By experiment, one obtains for NdCoAsO (P4/nmm, Z = 2) a unit cell volume of 131.9 Å³.
Measurements on BPO4 (I-4, Z = 2, powder, 295 K, X-ray diffraction) yield a unit cell volume of 125.4 Å³.
Measurements on UCo2 (Fd-3m, 24 atoms per cell, experimental value quoted from earlier work) yield a unit cell volume of 341.8 Å³.
Measurements on MnCo2Ge (Fm-3m, Z = 4, polycrystal, 295 K, X-ray diffraction) yield a unit cell volume of 191.1 Å³.
By experiment, one obtains for Be3As2H4O10 (C2/c, 76 atoms per cell, 120 K, diffraction) a unit cell volume of 744.9 Å³.
Measurements on BaCe2ZnS5 (I4/mcm, Z = 4, diffraction) yield a unit cell volume of 854.6 Å³.
Measurements on Ca2Ru2O7 (cubic pyrochlore, Fd-3m, Z = 8, single crystal, 300 K, single-crystal X-ray diffraction) yield a unit cell volume of 1060 Å³.
Measurements on Co (fcc, Fm-3m, 4 atoms per cell, 298 K) yield a unit cell volume of 44.74 Å³.
Measurements on H7C6NO2 (R-3, hexagonal axes, 288 atoms per cell, 90 K, diffraction) yield a unit cell volume of 2869 Å³.
By experiment, one obtains for Na4MoS3O14 (P212121, Z = 4, 120 K, diffraction) a unit cell volume of 1189 Å³.
By experiment, one obtains for GaAs (zincblende, F-43m, Z = 4) a unit cell volume of 180.5 Å³.
By experiment, one obtains for K2NaNiF6 (cubic elpasolite, Fm-3m, 40 atoms per cell) a unit cell volume of 553.6 Å³.
By experiment, one obtains for AlN (wurtzite, P63mc, Z = 2) a unit cell volume of 41.63 Å³.
Measurements on BiCoO3 (tetragonal, P4mm, 5 atoms per cell) yield a unit cell volume of 65.31 Å³.
By experiment, one obtains for TiN (Fm-3m, 8 atoms per cell, powder) a unit cell volume of 76.28 Å³.
By experiment, one obtains for Cr2Al (tetragonal MoSi2 type, I4/mmm, 6 atoms per cell, 298 K, powder neutron diffraction) a unit cell volume of 77.85 Å³.
Measurements on BiPPb4O8 (P-1, Z = 2, diffraction) yield a unit cell volume of 463.6 Å³.
Measurements on Ca3CoIrO6 (R-3c, hexagonal axes, 66 atoms per cell, powder, 300 K, X-ray diffraction) yield a unit cell volume of 801.4 Å³.
Measurements on Li8TeN2 (I41md, Z = 4, powder, X-ray and neutron diffraction) yield a unit cell volume of 535.6 Å³.
Measurements on ReTeS (F-43m, Z = 16, diffraction) yield a unit cell volume of 1017 Å³.
Measurements on C7H8MnN4O3 (P-1, Z = 2, 293 K, diffraction) yield a unit cell volume of 455.7 Å³.
By experiment, one obtains for Sr2ScO3CoAs (P4/nmm, 16 atoms per cell, powder XRD) a unit cell volume of 255 Å³.
Measurements on PaSb2 (ZrSiS type, P4/nmm, 6 atoms per cell) yield a unit cell volume of 160.7 Å³.
By experiment, one obtains for YbC6 (P63/mmc, Z = 2, powder X-ray diffraction) a unit cell volume of 148.8 Å³.
By experiment, one obtains for V4AlC3 (P63/mmc, Z = 2) a unit cell volume of 169.1 Å³.
Measurements on LiFe5O8 (α, inverse spinel, P4332, Z = 4, heated in argon at 850 C) yield a unit cell volume of 578 Å³.
Measurements on FeH4Ru2C6Cl6O8 (P21/c, Z = 2, 120 K, diffraction) yield a unit cell volume of 928.8 Å³.
By experiment, one obtains for MgVCuO4 (Cmcm, 28 atoms per cell, single crystal, single-crystal X-ray diffraction) a unit cell volume of 311.2 Å³.
By experiment, one obtains for Cs2LiVO4 (Cmc21, 32 atoms per cell, diffraction) a unit cell volume of 608.7 Å³.
Measurements on TaAs (I41md, Z = 4) yield a unit cell volume of 137.5 Å³.
Measurements on C8H10CuN8O6 (P-1, Z = 1, 193 K, diffraction) yield a unit cell volume of 333.7 Å³.
By experiment, one obtains for GdMn4Al8 (CeMn4Al8 type, I4/mmm, 26 atoms per cell) a unit cell volume of 404.3 Å³.